{"compound": "trigonal Tl2LiMnH6 (thallium lithium manganese hydride)", "space_group": "P-3m1", "method": "GGA-PBEsol", "remark": "doubtful", "lattice constant a [Å]": 5.173, "cell parameter along the c axis [Å]": 5.001, "minimum distance from Tl to its nearest neighbors [Å]": 2.605}
{"compound": "trigonal Ag2CrO2 (silver chromium oxide)", "space_group": "P-3m1", "method": "r2SCAN meta-GGA", "lattice constant a [Å]": 2.941, "cell parameter along the c axis [Å]": 8.690, "density ρ [g/cm^3]": 7.643, "average nearest-neighbour interatomic distance [Å]": 2.069}
{"compound": "monoclinic Na2Ti6O13 (sodium hexatitanate)", "space_group": "C2/m", "method": "vdW-DF3-opt2", "lattice constant a [Å]": 15.090, "length of lattice vector b [Å]": 3.734, "cell parameter along the c axis [Å]": 9.209, "β [deg]": 98.79}
{"compound": "cubic Ti4Co7Ge6 (titanium cobalt germanide)", "space_group": "Im-3m", "system": "Sb_Ge defect, 16.7% Sb", "method": "r2SCAN meta-GGA", "lattice constant a [Å]": 7.676, "doped-site bond distance d_avg, averaged over the 5 nearest neighbours [Å]": 2.501, "relative change in mean atomic volume [%]": 3.394}
{"compound": "chalcopyrite-type CuPN2", "system": "Be_Cu defect, 1 in 8", "method": "r2SCAN meta-GGA", "lattice constant a [Å]": 4.415, "cell parameter along the c axis [Å]": 7.714, "doped-site bond distance d_avg, averaged over the 4 nearest neighbours [Å]": 1.891, "relative change in mean atomic volume [%]": -1.764}
{"compound": "tetragonal silver gallium sulfide", "method": "HSE06 hybrid DFT", "lattice constant a [Å]": 5.765, "cell parameter along the c axis [Å]": 10.46, "density ρ [g/cm^3]": 4.619, "average nearest-neighbour interatomic distance [Å]": 2.359, "average nearest-neighbor distance around S (CN = 4) [Å]": 2.429, "observed": "a = 5.755, c = 10.28 Å (chalcopyrite, 298 K), density = 4.72 g/cm³ (chalcopyrite, X-ray)"}
{"compound": "monoclinic KZrO3 (potassium zirconium oxide)", "space_group": "C2/m", "method": "HSE06 hybrid DFT", "lattice constant a [Å]": 11.14, "length of lattice vector b [Å]": 4.132, "cell parameter along the c axis [Å]": 7.224, "density ρ [g/cm^3]": 4.097, "average nearest-neighbour interatomic distance [Å]": 2.030, "interaxial angle β in the conventional cell [deg]": 119.6}
{"compound": "Mo2N", "space_group": "I41/amd", "method": "rev-vdW-DF2", "lattice constant a [Å]": 4.242, "cell parameter along the c axis [Å]": 7.980, "observed": "a = 4.21, c = 8.06 Å (tetragonal)"}
{"compound": "rhombohedral K2MgC2O6", "space_group": "R-3m", "system": "Ag_Mg defect, 1 in 4", "method": "r2SCAN meta-GGA", "lattice constant a [Å]": 5.196, "cell parameter along the c axis [Å]": 17.39, "doped-site bond distance d_avg, averaged over the 6 nearest neighbours [Å]": 2.329, "relative change in mean atomic volume [%]": 2.894}
{"compound": "ZnHg2S2Se", "space_group": "C2", "method": "GGA-PBEsol", "lattice constant a [Å]": 6.572, "length of lattice vector b [Å]": 4.338, "cell parameter along the c axis [Å]": 9.387, "density ρ [g/cm^3]": 7.586, "average nearest-neighbour interatomic distance [Å]": 2.395, "interaxial angle β in the conventional cell [deg]": 94.17}
{"compound": "rhombohedral Ca2LaTaO6 (calcium lanthanum tantalum oxide)", "space_group": "R-3", "system": "+1.6% biaxial strain in the (0001) plane", "method": "r2SCAN meta-GGA", "lattice constant a [Å]": 6.021, "cell parameter along the c axis [Å]": 14.10, "density ρ [g/cm^3]": 5.582, "average nearest-neighbour interatomic distance [Å]": 2.122, "minimum distance from Ca to its nearest neighbors [Å]": 2.362, "longest Ca bond length in the first coordination shell [Å]": 2.513}
{"compound": "trigonal intermetallic MgYIr2Ga2", "space_group": "P-3m1", "method": "r2SCAN meta-GGA", "lattice constant a [Å]": 4.316, "cell parameter along the c axis [Å]": 6.548, "density ρ [g/cm^3]": 10.02, "average nearest-neighbour interatomic distance [Å]": 2.646}
{"compound": "monoclinic C8H12", "space_group": "C2/c", "system": "at 2 GPa", "method": "r2SCAN+D3(BJ)", "lattice constant a [Å]": 13.93, "length of lattice vector b [Å]": 5.680, "cell parameter along the c axis [Å]": 8.254, "density ρ [g/cm^3]": 1.272, "average nearest-neighbour interatomic distance [Å]": 1.124, "minimum distance from C to its nearest neighbors [Å]": 1.079, "observed": "C8H12 (C2/c): b = 6.072 Å (103 K, diffraction, on the paper's own axes)"}
{"compound": "delta′-LiAl3", "space_group": "Pm-3m", "method": "DFT-LDA", "lattice constant a [Å]": 3.964, "observed": "a = 4.01 Å (δ' (L1_2), precipitate in Al-Li alloys)"}
{"compound": "trigonal SnGeSiO6", "space_group": "P312", "system": "-4.5% biaxial strain in the (0001) plane", "method": "r2SCAN meta-GGA", "lattice constant a [Å]": 4.548, "cell parameter along the c axis [Å]": 4.562, "density ρ [g/cm^3]": 6.410, "average nearest-neighbour interatomic distance [Å]": 1.792, "minimum distance from Sn to its nearest neighbors [Å]": 2.049, "longest Sn bond length in the first coordination shell [Å]": 2.049}
{"compound": "InAl2N3", "space_group": "P3m1", "system": "-3% uniaxial strain along [0001]", "method": "r2SCAN meta-GGA", "lattice constant a [Å]": 3.249, "cell parameter along the c axis [Å]": 7.784, "density ρ [g/cm^3]": 4.921, "average nearest-neighbour interatomic distance [Å]": 1.898, "minimum distance from Al to its nearest neighbors [Å]": 1.828, "longest Al bond length in the first coordination shell [Å]": 1.955}